WMoRuPt intermetallic (Pmmm)
functional: LDA
lowest optical phonon at the zone centre (negative if imaginary): 115.7 cm⁻¹

ordered ZnS0.5Se0.5 (Cm), -0.5% uniaxial strain parallel to [100]
functional: r²SCAN
volume: 21.1 Å³ per atom

Ba3InS4Cl (I4/mcm)
functional: r2SCAN+rVV10
distance to the next valence band: 0.05 eV

rocksalt yttrium monosulfide
functional: revTPSS
density of states within about 0.4 eV of the Fermi level: 0.428 states/eV per atom

Ca2Cu3ZnAs4 (calcium copper zinc arsenide) (P-4m2)
functional: r²SCAN
plasma frequency: 4.63 eV
rms Fermi velocity: 10.9 ×10⁵ m/s
resistivity times mean free path: 27.3 ×10⁻¹⁶ Ω m²
lowest plasma frequency: 0.77 eV
highest plasma frequency: 5.64 eV
resistivity times mean free path along best axis: 18.8 ×10⁻¹⁶ Ω m²

Mg4RhAu intermetallic (P4/mmm)
functional: WC
lowest optical phonon at the zone centre (negative if imaginary): 60.88 cm⁻¹

SbF5 (antimony pentafluoride) (C2/c), electrons as charge carriers
functional: HSE06 + SOC
highest power factor over relaxation time (300 K): 3.8 ×10¹⁰ W/(m K² s)
highest power factor over relaxation time (600 K): 10 ×10¹⁰ W/(m K² s)
highest power factor over relaxation time (900 K): 18 ×10¹⁰ W/(m K² s)

Al3Re in contact with a-HfSiO4
functional: r²SCAN
remark: a learned potential made the glass
work function of the parted electrode: 4.095 eV
unrelaxed work of separation: 1.545 J/m²

Ti3Au intermetallic (P4/mmm), (001)-plane biaxial strain: +2%
functional: EAM (force field)
remark: doubtful: it relaxed to a cell whose proportions differ from the given one's by over 8%
volume: 18.1 Å³ per atom
observed: unstrained Ti3Au (Pm-3m): volume 17.83 Å³/atom (diffraction)

C18H16N2O2 (P-1)
functional: r2SCAN+rVV10
nearest neighbours (H–O): 1.00 Å
nearest neighbours (C–H): 1.08 Å
nearest neighbours (C–N): 1.33 Å
nearest neighbours (C–O): 1.35 Å

AuAlS2 (gold aluminum sulfide) (R-3m), 300 K
functional: r²SCAN
median free path (heat carriers): 62 nm
median speed (heat carriers): 3.3 km/s
median lifetime (heat carriers): 17 ps

PrRhGe3 (praseodymium rhodium germanide) (I4mm)
functional: HSE
undoped Seebeck coefficient (300 K): 0 μV/K
undoped Seebeck coefficient (600 K): 0 μV/K
undoped Seebeck coefficient (900 K): 0 μV/K